Calculated properties

Lu2WMo (P4mm) by BEEF-vdW → calculated bandgap 0.00 eV
Ba1 O8 S2 Sn1 (P3̄, no. 147) by DFT (r2SCAN) → volume per atom 15.8 Å^3/atom
Cr1 Gd1 O3 (Pnma, no. 62) by r²SCAN+U → heat of formation -3.17 eV atom⁻¹
As1 Cu1 Si1 Ti1 (P4/nmm, no. 129) by r²SCAN, with independent particles → film k at 365 nm 2.65, real part of the film's complex refractive index at 365 nm 3.15
monoclinic PdSe₂ by HSE06+SOC → S_undoped(600 K) with DOS scattering -550 μV/K, S_undoped(900 K) with DOS scattering -382 μV/K
Co1 Fe3 Ni2 (Cmmm, no. 65) by DFT (r2SCAN) → mean Bader effective charge QB of Fe 0.33 e, mean Bader effective charge QB of Co -0.24 e, mean Bader effective charge QB of Ni -0.37 e
Te1 Zn1 (C222, no. 21) by PBEsol+D3 → volume per atom 25.0 Å^3/atom; vs experimental value: Te1 Zn1 (F-43m): volume 28.22 Å³/atom (diffraction)
NiAu2Zn (I-4m2) by r²SCAN+rVV10 → density of states within about 0.2 eV of the Fermi energy 0.352 states/eV per atom, mean Fermi velocity ⟨vF⟩ 7.538 10⁵ m/s
O6 Rb1 Sb1 V2 (I4̄2m, no. 121) by DFT (LDA) (remark: doubtful: it includes the strain energy of another functional's geometry) → heat of formation -2.11 eV atom⁻¹
O4 Sc2 Sr1 (Cmcm, no. 63) by DFT (r2SCAN) → root-mean-square displacement of oxygen atoms along a at 298 K 0.073 Å, r.m.s. amplitude of vibration of oxygen parallel to the b axis at 298 K 0.074 Å, rms displacement of O along c at 298 K 0.073 Å
Cu1 Na1 S3 Zr1 (Cmcm, no. 63) by DFT (r2SCAN) (remark: has imaginary modes) → phonon ω_min (imaginary modes negative) -13 cm^-1, max. phonon frequency 342 cm^-1, highest zone-centre LO frequency 341 cm^-1
Cl6 Fe1 Ga1 (Cm, no. 8) by r²SCAN+U+rVV10 → mean Bader effective charge QB of Fe 1.61 e, mean Bader effective charge QB of Ga 1.64 e, mean Bader effective charge QB of Cl -0.54 e